[r2SCAN+rVV10] cubic Gd₂O₃(110) with a cubic K₂Pt(110) overlayer: W_sep = 1.03 J/m^2, shortest nearest-neighbor distance across the interface = 2.57 Å, interface dipole (ID) = -0.06 eV
[r²SCAN] samarium oxycarbonate (Sm₂O₂(CO₃)) (Cmcm, #63) (remark: 4f levels left out): energy above the convex hull = 0.0 meV per atom, ρ = 6.28 g cm⁻³
[r2SCAN+rVV10] ScY₃La₄Te₈ (R3̄m, #166): N(EF) = 0.63 per eV per atom
[r2SCAN with HSE06 band edges] CdCu₂GeSe₂S₂ (Fmm2, #42), Ni_Cu, at the allowed chemical potentials that minimize its formation energy: E_f(q = +1, EF = E_VBM) = 0.09 eV, E_f(q = 0, EF = E_VBM) = 0.78 eV, E_f(q = -1, EF = E_VBM) = 2.22 eV
[PBEsol+DMFT] Ca2Ni3As (R-3m): largest lasting magnetic moment of any d shell in the paramagnetic regime = 0.074 μ_B, max. instantaneous d moment = 0.938 μ_B, quasi-particle mass in units of the bare band mass = 1.261
[PET-OMat-S (machine-learned potential)] Mn2RuSi (F-43m) (remark: without LO-TO splitting): highest optical phonon frequency at Γ = 322 1/cm
[r2SCAN+rVV10 with HSE06 band edges] AgRbSe₄ (P2₁2₁2₁, #19), Br_Se, site at 0.19 0.86 0.1, multiplicity 4, Wyckoff letter a: luminescence band width at room temperature for capture of a hole by the defect with charge -1 = 0.36 eV
[r²SCAN] Ga₂RhZr₆ (P6̄2m, #189): average volume per atom = 20 Å³/atom
[r2SCAN+rVV10, against HSE06's band edges] WSe2 (P63/mmc), interstitial Cd (remark: relaxed again to a volume 9% larger than its try's): donor ionization energy = 0.56 eV, deepest defect energy level (above the VBM or below the CBM, whichever is closer) = 0.63 eV
[r2SCAN+rVV10] Cu2GeSiTe4 (Fmm2): ⟨V_Bader⟩(Cu) = 17.2 Å^3, ⟨V_Bader⟩(Ge) = 23.5 Å^3, ⟨V_Bader⟩(Si) = 17.0 Å^3, ⟨V_Bader⟩(Te) = 35.4 Å^3
[r2SCAN+rVV10] PdCs₃Br₅ (P4/mbm, #127): E(VB) − E(VB−1) = 0.00 eV
[r²SCAN] amorphous Si3N4, Ge on Si's site, mean over sites (remark: the same calculation in HSE06 failed its lab check in oxides; a learned potential made the glass): trap level Et − Ev (0/+) = -0.17 eV, trap level Et − Ev (−/0) = 2.40 eV, trap level Et − Ev (2−/−) = 2.20 eV, trap level Et − Ev (2−/0) = 2.30 eV
[r²SCAN] NbVB3 (Cmcm): Nb-site Vzz = 3.92 ×10²¹ V/m², quadrupole asymmetry parameter for niobium = 0.39, abs(CQ) for Nb = 30.3 MHz, maximum niobium nuclear quadrupole resonance (NQR) frequency = 4.99 MHz, V-site Vzz = -2.70 ×10²¹ V/m², quadrupole asymmetry parameter for vanadium = 0.20
[r2SCAN+rVV10 and r2SCAN] ordered Cd₀.₅Zn₀.₅Se (Pmn2₁, #31) (remark: signs depend on the cell's orientation): piezoelectric coefficient e15 = 0.10 C/m2, piezoelectric coefficient e24 = 0.12 C/m2, piezoelectric coefficient e31 = 0.13 C/m2, piezoelectric coefficient e32 = 0.15 C/m2, piezoelectric coefficient e33 = -0.27 C/m2
[r2SCAN+rVV10] BiLaNa₂Te₄ (P2/m, #10): average electron effective mass = 0.27 m₀
[r2SCAN+rVV10] C₁₂H₂₄Br₂N₆S₃Zn (R3, #146): 2p orbital population per C atom (occupied states) = 2.7, occupied C 2p band centre relative to the VBM = -4.59 eV, 3p orbital population per S atom (occupied states) = 4.5, occupied S 3p band centre relative to the VBM = -1.62 eV, 4p orbital population per Br atom (occupied states) = 5.7, occupied Br 4p band centre relative to the VBM = -0.89 eV
[GGA-PBEsol] Ni2P2O7 (C2/m): average volume per atom = 10 Å³/atom; vs experiment: Ni2P2O7 (P21/c): volume = 10.68 Å³/atom (diffraction)
[r2SCAN with HSE06 band edges] β-yttrium pyrosilicate (C2/m, #12), Ni_Y, at the allowed chemical potentials that minimize its formation energy: E_f(q = 0, EF = E_VBM) = 2.44 eV, E_f(q = -1, EF = E_VBM) = 3.99 eV, E_f(q = -2, EF = E_VBM) = 9.50 eV, E_f(q = -3, EF = E_VBM) = 16.07 eV
[r²SCAN] CaSc4Rh5 (P4/mmm), (101) surface, ending in ScRh over ScRh and CaRh: surface energy γ = 2.0 J/m^2
[r²SCAN] Cr3Ir (Pm-3n), (100) surface, ending in Cr2Ir over Cr: work function = 4.6 eV
[r²SCAN] PdNiLa₂Si₄ (Amm2, #38): interband imaginary permittivity ε″ at 0.5 eV = 42, interband imaginary permittivity ε″ at 0.75 eV = 24, interband imaginary permittivity ε″ at 1 eV = 22, interband imaginary permittivity ε″ at 1.25 eV = 21, interband imaginary permittivity ε″ at 1.5 eV = 19, interband imaginary permittivity ε″ at 2 eV = 16
[r2SCAN+rVV10] cobalt(II) telluride (CoTe) (P4/nmm, #129): shortest Co–Te distance = 2.52 Å
[r2SCAN+rVV10] InTlCl₄ (I4₁/amd, #141): calculated lowest direct bandgap including spin-orbit interaction = 3.82 eV
[r2SCAN, for the best-conducting or the mean polarisation] Li4Bi2O (I4/mmm): lowest plasmon energy for the most conductive or the average polarisation = 3.84 eV
[r2SCAN and r2SCAN+rVV10] magnesium indium telluride (MgIn₂Te₄) (I4̄, #82): static dielectric constant ε0 = 10
[r²SCAN] AgPtIr (P4/nmm, #129): bandgap calculated with spin–orbit coupling (SOC) = 0.00 eV
[r²SCAN] ZnCuYSi₂ (I4̄m2, #119): dNN(Si–Si) = 2.32 Å, shortest Cu–Si distance = 2.43 Å, shortest Zn–Si distance = 2.43 Å, shortest Y–Si distance = 3.07 Å
[the study of doping limits (r2SCAN, against HSE06's band edges)] silver trifluoride (AgF₃) (C2/c, #15): upper limit of the Fermi level under n-type doping, measured down from the CBM = -0.65 eV
[r2SCAN+rVV10] C₆H₈N₂ (P2₁/c, #14): ⟨V_Bader⟩(C) = 9.1 Å^3, ⟨V_Bader⟩(H) = 6.0 Å^3, ⟨V_Bader⟩(N) = 16.0 Å^3
[r²SCAN] Cd₉Au₂PtPd₆ (Cmmm, #65): magnetic moment per atom = 0.0 Bohr magnetons per atom
[r2SCAN+rVV10] La₅Si₃Br (P6₃/mcm, #193): B0 = 60 GPa
[HSE06+SOC] C₂H₅KN₃O₃PS₂ (P1̄, #2), free holes (remark: The holes are so heavy that they may hop rather than move in bands, which the calculation assumes): maximum power factor per unit relaxation time (PF/τ) at room temperature = 3.4 ×10¹⁰ W/(m K² s), maximum power factor per unit relaxation time (PF/τ) at 600 K = 3.0 ×10¹⁰ W/(m K² s), maximum power factor per unit relaxation time (PF/τ) at 900 K = 2.6 ×10¹⁰ W/(m K² s)